{"compound": "D022 tantalum trialuminide (TaAl3)", "experiment": "linear thermal expansion coefficient 11.7 10⁻⁶/K", "method": "DFT-PBEsol", "αV/3 (300 K) [ppm/°C]": 8.785, "Grüneisen constant γ at 300 K": 1.564, "Cp at 300 K [J/(mol K)]": 89.28, "S_298.15 [J/(mol K)]": 96.12}
{"compound": "palladium (Pd)", "experiment": "linear thermal expansion coefficient 11.1 10⁻⁶/K (fcc, 293 to 373 K), Grüneisen parameter 2.26, heat capacity 25.9 J/(mol K) (273 to 373 K), standard entropy 37.89 J/(mol K) (298 K)", "method": "DFT-PBEsol", "αV/3 (300 K) [ppm/°C]": 10.30, "Grüneisen constant γ at 300 K": 2.236, "Cp at 300 K [J/(mol K)]": 25.58, "S_298.15 [J/(mol K)]": 35.80}
{"compound": "B1 scandium(III) nitride (ScN)", "system": "pressurized to 6 GPa", "experiment": "ScN (Fm-3m) at ambient pressure: heat capacity 37.1 J/(mol K) (298.15 K); ScN (cubic, Fm-3m) at ambient pressure: standard entropy 29.7 J/(mol K) (298 K); ScN (face-centred cubic, Fm-3m) at ambient pressure: linear thermal expansion coefficient 8.4 10⁻⁶/K (293 to 1343 K)", "method": "PET-OMAD-S (machine-learned potential)", "αV/3 (300 K) [ppm/°C]": 7.341, "Grüneisen constant γ at 300 K": 1.736, "Cp at 300 K [J/(mol K)]": 36.96, "S_298.15 [J/(mol K)]": 27.86}
{"compound": "Sc2AsP", "space_group": "P4/mmm", "method": "DFT-PBEsol", "αV/3 (300 K) [ppm/°C]": 9.948, "Grüneisen constant γ at 300 K": 1.480, "Cp at 300 K [J/(mol K)]": 91.56, "S_298.15 [J/(mol K)]": 104.28}
{"compound": "cubic dimagnesium germanide (Mg2Ge)", "experiment": "linear thermal expansion coefficient 15 10⁻⁶/K (300 K, quoted from Chung et al.), Grüneisen parameter 1.46 (polycrystal, 295 K, macroscopic value from thermal expansion and calorimetry), heat capacity 16.62 cal/(mol K) (298 K), standard entropy 86.7 J/(mol K) (298 K)", "method": "DFT-PBEsol", "αV/3 (300 K) [ppm/°C]": 15.36, "Grüneisen constant γ at 300 K": 1.375, "Cp at 300 K [J/(mol K)]": 70.65, "S_298.15 [J/(mol K)]": 88.83}
{"compound": "Be2TeS", "space_group": "P-4m2", "method": "DFT (LDA)", "αV/3 (300 K) [ppm/°C]": 6.953, "Grüneisen constant γ at 300 K": 0.891, "Cp at 300 K [J/(mol K)]": 78.16, "S_298.15 [J/(mol K)]": 82.60}
{"compound": "rock-salt lanthanum monophosphide (LaP)", "experiment": "heat capacity 44.36 J/(mol K) (single crystal, 300 K, relaxation calorimetry)", "method": "DFT-PBEsol", "αV/3 (300 K) [ppm/°C]": 9.125, "Grüneisen constant γ at 300 K": 1.456, "Cp at 300 K [J/(mol K)]": 47.80, "S_298.15 [J/(mol K)]": 66.48}
{"compound": "BaZn", "space_group": "#166", "method": "PET-OMAD-S (machine-learned potential)", "αV/3 (300 K) [ppm/°C]": 22.45, "Grüneisen constant γ at 300 K": 1.221, "Cp at 300 K [J/(mol K)]": 50.58, "S_298.15 [J/(mol K)]": 106.16}